Formula; Symmetry; System; Method; Cell volume per atom [Å^3/atom]; measured
Cd₂Hg₂ZnSe₅ (cadmium mercury zinc selenide); R3m; (101̄0) biaxial strain, ε = +2.4%; HSE06; 28.7; -
Sc6Mn2Ga; Immm; -; r²SCAN; 20.9; -
CsLiSrCl4; P21/m; -; r²SCAN+rVV10; 28.5; -
Mg₂CdWO₆ (magnesium cadmium tungsten oxide); P1̄; -; HSE06; 11.9; -
SiO2; Cc; -; r²SCAN; 15.0; volume 14.65 Å³/atom (diffraction)
SrLaAg₂As₂ (strontium lanthanum silver arsenide); P3̄m1; -; r²SCAN+SOC; 24.5; -
TaPd₂Se₃ (tantalum palladium selenide); P2₁/m; -; r²SCAN+rVV10; 21.0; -
C₁₆H₂₀N₂O₂; P2₁; -; r²SCAN+rVV10; 8.5; -
Zr₅Sb₃ (zirconium antimonide); P6₃/mcm; -; r²SCAN; 22.6; -
Au-In compound Au₅In; R32; -; r²SCAN+SOC; 17.9; -
Al₃Ga₂InAs₄Sb₂; Cm; +3% uniaxial deformation along [100]; PBEsol; 25.9; -
SrCaIrPtSn4; Amm2; +0.5% biaxial strain in the (001) plane; HSE06; 23.6; -